DFT results

r2SCAN+U gives NiTa2O6 (Pbcn) an on-site magnetic moment m_Ni of 1.71 μ_B. In the lab, NiTa2O6 (P42/mnm) shows an ordered moment of 1.93 μB (for Ni, at 2 K, by neutron diffraction, on a powder).
r2SCAN with HSE06 band edges gives a N(O) center in calcium hydroxychloride (Ca(OH)Cl) (P6_3mc, No. 186) (defect formation energy minimized over growth conditions) an E_f(q = +3, EF = E_VBM) of 0.17 eV, an E_f(q = +1, EF = E_VBM) of 1.67 eV, an E_f(q = 0, EF = E_VBM) of 3.64 eV and an E_f(q = -1, EF = E_VBM) of 7.18 eV.
r2SCAN+SOC gives InSb3Te6 (P2_1/m, No. 11) a spin splitting of the valence band of 0.00 meV, an α (VB spin splitting) of 0.00 eV Å, an energy separation of the spin-split conduction bands of 0.00 meV and a spin-splitting parameter α of the conduction band of 0.00 eV Å.
r²SCAN gives ZnIr4Nb5 (P4/mmm, No. 123) a D(EF) of 0.79 per eV per atom.
r²SCAN gives Al11NiLa (C2/m, No. 12) an imaginary part of the interband dielectric function at 3 eV of 15 and an imaginary part of the interband dielectric function at 5 eV of 4.9.
r²SCAN predicts that Sn3NiSr (Cmmm, No. 65) has an average interband dielectric loss factor ε″ over the 800–2500 nm band of 23.
optB88-vdW predicts that Sn2GaZnBa (I-4m2, No. 119) (remark: doubtful: it includes the strain energy of another functional's geometry) has a formation energy of -0.36 eV per atom.
HSE06 gives delta-TaN (Fm-3m) (at 7.5 GPa) a density of states within about 0.2 eV of the Fermi energy of 0.303 states/eV per atom and a Fermi velocity averaged over the Fermi surface of 12.29 10⁵ m/s.
r2SCAN+rVV10 shifted to the HSE06 gap predicts that Pd3Cs2S4 (Fmmm, No. 69) has a long-wavelength limit of the optical refractive index n∞ of 2.50, an ion-clamped dielectric constant of 6.26, a refractive index at 589 nm of 2.79, a Δn(λ → ∞) of 0.038, a birefringence at 589 nm of 0.090 and an E_onset (direct absorption, α = 1/μm) of 2.49 eV.
r²SCAN predicts that In3Mg9Ba (C2/m, No. 12) has an ε1 at 633 nm of -22 and an imaginary part of the dielectric constant at a wavelength of 633 nm of 21.
r2SCAN+rVV10 predicts that Pnma Cr3C2(001) on C2/m Al2O3(100) (remark: this method failed a lab check: work of separation) has a work of interfacial separation of 1.73 J m-2.
r²SCAN gives a neutral V(Ca) center in painite (CaAl9ZrO18B) (Ca-rich chemical potentials) a formation energy without structural relaxation of 10.68 eV and a variation of the total magnetic moment of 2 μ_B.
r²SCAN gives Y5PtIn4 (P4/mmm) a closest Y–Pt contact distance of 3.00 angstrom and a closest Y–In contact distance of 3.27 angstrom.
PBEsol gives AgNa2AsS4 (I-4, No. 82) a formation energy of -0.53 eV per atom.
r²SCAN predicts that Zn8Rh4Sc (I4/mmm, No. 139) has a formation energy of -0.43 eV per atom.
r2SCAN+SOC gives holes in SrO2 (I4/mmm) a thermoelectric power at 300 K and a carrier density of 1e+18 cm⁻³ of 712 μV K⁻¹, a thermoelectric power at 300 K and a carrier density of 1e+19 cm⁻³ of 514 μV K⁻¹, a thermoelectric power at 300 K and a carrier density of 1e+20 cm⁻³ of 319 μV K⁻¹ and a thermoelectric power at 300 K and a carrier density of 1e+21 cm⁻³ of 142 μV K⁻¹.